formula	space group	system	method	result	expt.
hafnon (HfSiO<sub>4</sub>)	-	3 GPa	DFT (PBEsol)	frequency of the lowest Γ-point optical mode (negative values denote imaginary frequencies) 123.9 cm⁻¹; mean linear thermal expansivity at 300 K 2.361 10⁻⁶/K; overall Grueneisen parameter (T = 300 K) 0.660; isobaric heat capacity C<sub>p</sub> at T = 300 K 100.38 J/(mol K); entropy S at T = 298.15 K 90.66 J/(mol K)	HfSiO4 (I41/amd) at ambient pressure: linear thermal expansion coefficient 2.77 10⁻⁶/K (polycrystal, 298 K, high-temperature XRD)
Ca<sub>3</sub>Al<sub>2</sub>Si<sub>2</sub>	#71	-	DFT (PBEsol)	frequency of the lowest Γ-point optical mode (negative values denote imaginary frequencies) 99.40 cm⁻¹; mean linear thermal expansivity at 300 K 12.61 10⁻⁶/K; overall Grueneisen parameter (T = 300 K) 1.196; isobaric heat capacity C<sub>p</sub> at T = 300 K 163.17 J/(mol K); entropy S at T = 298.15 K 206.85 J/(mol K)	-
calcite LuBO<sub>3</sub>	-	-	DFT (PBEsol)	frequency of the lowest Γ-point optical mode (negative values denote imaginary frequencies) 97.53 cm⁻¹; mean linear thermal expansivity at 300 K 2.203 10⁻⁶/K; overall Grueneisen parameter (T = 300 K) 0.403; isobaric heat capacity C<sub>p</sub> at T = 300 K 82.50 J/(mol K); entropy S at T = 298.15 K 90.25 J/(mol K)	linear thermal expansion coefficient 1.5 10⁻⁶/K (calcite, along a)
Ga2PSb	P3m1	-	DFT (PBEsol)	frequency of the lowest Γ-point optical mode (negative values denote imaginary frequencies) 47.68 cm⁻¹; mean linear thermal expansivity at 300 K 6.275 10⁻⁶/K; linear thermal expansion coefficient perpendicular to the c axis at 300 K 6.329 10⁻⁶/K; c-axis coefficient of thermal expansion (CTE) at 300 K 6.167 10⁻⁶/K; overall Grueneisen parameter (T = 300 K) 0.746; isobaric heat capacity C<sub>p</sub> at T = 300 K 92.80 J/(mol K)	-
tetragonal ZrH<sub>2</sub>	-	15 GPa	PET-OMAD-S (machine-learned potential)	frequency of the lowest Γ-point optical mode (negative values denote imaginary frequencies) 1180 cm⁻¹; mean linear thermal expansivity at 300 K 4.775 10⁻⁶/K; overall Grueneisen parameter (T = 300 K) 1.402; isobaric heat capacity C<sub>p</sub> at T = 300 K 27.594 J/(mol K); entropy S at T = 298.15 K 31.17 J/(mol K)	ZrH2 (I4/mmm) at ambient pressure: linear thermal expansion coefficient 9.3 10⁻⁶/K (polycrystal, 297 to 573 K, X-ray diffraction), heat capacity 31 J/(mol K) (single crystal, 298 K), standard entropy 35 J/(mol K) (single crystal, 298 K)
TiHfCN	#123	-	PET-OMAD-S (machine-learned potential)	frequency of the lowest Γ-point optical mode (negative values denote imaginary frequencies) 219.8 cm⁻¹; mean linear thermal expansivity at 300 K 7.266 10⁻⁶/K; linear thermal expansion coefficient perpendicular to the c axis at 300 K 7.458 10⁻⁶/K; c-axis coefficient of thermal expansion (CTE) at 300 K 6.880 10⁻⁶/K; overall Grueneisen parameter (T = 300 K) 1.934; isobaric heat capacity C<sub>p</sub> at T = 300 K 74.72 J/(mol K)	-
VRuN	#129	-	DFT (PBEsol)	frequency of the lowest Γ-point optical mode (negative values denote imaginary frequencies) 133.4 cm⁻¹; mean linear thermal expansivity at 300 K 7.153 10⁻⁶/K; overall Grueneisen parameter (T = 300 K) 2.106; isobaric heat capacity C<sub>p</sub> at T = 300 K 61.95 J/(mol K); entropy S at T = 298.15 K 64.50 J/(mol K)	-
α-Zr	#194	-	PET-OMAD-S (machine-learned potential)	frequency of the lowest Γ-point optical mode (negative values denote imaginary frequencies) 66.16 cm⁻¹; mean linear thermal expansivity at 300 K 6.714 10⁻⁶/K; overall Grueneisen parameter (T = 300 K) 0.983; isobaric heat capacity C<sub>p</sub> at T = 300 K 24.28 J/(mol K); entropy S at T = 298.15 K 39.36 J/(mol K)	linear thermal expansion coefficient 5.8 10⁻⁶/K (hexagonal, 273 to 373 K), Grüneisen parameter 0.77 (at normal volume (V/V0 = 1)), heat capacity 6.06 cal/(mol K) (α, 298 K), standard entropy 39 J/(mol K) (298 K)
MgCd<sub>2</sub>Te<sub>3</sub>	#156	-	PET-OMAD-S (machine-learned potential)	frequency of the lowest Γ-point optical mode (negative values denote imaginary frequencies) 24.99 cm⁻¹; mean linear thermal expansivity at 300 K 5.800 10⁻⁶/K; overall Grueneisen parameter (T = 300 K) 0.568; isobaric heat capacity C<sub>p</sub> at T = 300 K 144.90 J/(mol K); entropy S at T = 298.15 K 270.18 J/(mol K)	-
MgCdTe<sub>2</sub>	#156	-	PET-OMAD-S (machine-learned potential)	frequency of the lowest Γ-point optical mode (negative values denote imaginary frequencies) 24.82 cm⁻¹; mean linear thermal expansivity at 300 K 4.837 10⁻⁶/K; linear thermal expansion coefficient perpendicular to the c axis at 300 K 6.171 10⁻⁶/K; c-axis coefficient of thermal expansion (CTE) at 300 K 2.168 10⁻⁶/K; overall Grueneisen parameter (T = 300 K) 0.465; isobaric heat capacity C<sub>p</sub> at T = 300 K 95.92 J/(mol K)	-
CaRu<sub>2</sub>P<sub>2</sub>	#139	-	PET-OMAD-S (machine-learned potential)	frequency of the lowest Γ-point optical mode (negative values denote imaginary frequencies) 163.6 cm⁻¹; mean linear thermal expansivity at 300 K 10.44 10⁻⁶/K; overall Grueneisen parameter (T = 300 K) 1.335; isobaric heat capacity C<sub>p</sub> at T = 300 K 111.45 J/(mol K); entropy S at T = 298.15 K 126.45 J/(mol K)	-
cubic Li<sub>2</sub>S	-	-	DFT (PBE)	frequency of the lowest Γ-point optical mode (negative values denote imaginary frequencies) 319.2 cm⁻¹; mean linear thermal expansivity at 300 K 23.55 10⁻⁶/K; overall Grueneisen parameter (T = 300 K) 1.274; isobaric heat capacity C<sub>p</sub> at T = 300 K 64.80 J/(mol K); entropy S at T = 298.15 K 60.87 J/(mol K)	standard entropy 61 J/(mol K) (298 K)
LaAgSb2	P4/nmm	-	DFT (PBEsol)	frequency of the lowest Γ-point optical mode (negative values denote imaginary frequencies) 54.33 cm⁻¹; mean linear thermal expansivity at 300 K 13.66 10⁻⁶/K; overall Grueneisen parameter (T = 300 K) 1.765; isobaric heat capacity C<sub>p</sub> at T = 300 K 100.40 J/(mol K); entropy S at T = 298.15 K 176.56 J/(mol K)	linear thermal expansion coefficient 15 10⁻⁶/K (single crystal, 300 K, capacitive dilatometry of Bud'ko et al.)
Cd<sub>2</sub>ZnS<sub>3</sub>	#156	-	DFT (PBEsol)	frequency of the lowest Γ-point optical mode (negative values denote imaginary frequencies) 35.64 cm⁻¹; mean linear thermal expansivity at 300 K 4.517 10⁻⁶/K; overall Grueneisen parameter (T = 300 K) 0.529; isobaric heat capacity C<sub>p</sub> at T = 300 K 138.12 J/(mol K); entropy S at T = 298.15 K 206.70 J/(mol K)	-
half-Heusler LiInGe	F-43m	-	PET-OMAD-S (machine-learned potential)	frequency of the lowest Γ-point optical mode (negative values denote imaginary frequencies) 181.6 cm⁻¹; mean linear thermal expansivity at 300 K 20.20 10⁻⁶/K; overall Grueneisen parameter (T = 300 K) 1.483; isobaric heat capacity C<sub>p</sub> at T = 300 K 71.88 J/(mol K); entropy S at T = 298.15 K 101.58 J/(mol K)	-
AlB2-type TiB2	P6/mmm	-	PET-OMAD-S (machine-learned potential)	frequency of the lowest Γ-point optical mode (negative values denote imaginary frequencies) 503.5 cm⁻¹; mean linear thermal expansivity at 300 K 5.693 10⁻⁶/K; linear thermal expansion coefficient perpendicular to the c axis at 300 K 2.238 10⁻⁶/K; c-axis coefficient of thermal expansion (CTE) at 300 K 12.60 10⁻⁶/K; overall Grueneisen parameter (T = 300 K) 1.403; isobaric heat capacity C<sub>p</sub> at T = 300 K 44.43 J/(mol K)	linear thermal expansion coefficient 8.1 10⁻⁶/K (commercial ceramic), linear thermal expansion coefficient 6.6 10⁻⁶/K (hexagonal, in the basal plane, 298 to 1273 K), linear thermal expansion coefficient 8.6 10⁻⁶/K (hexagonal, along c, 298 to 1273 K), heat capacity 10.58 cal/(mol K) (298 K)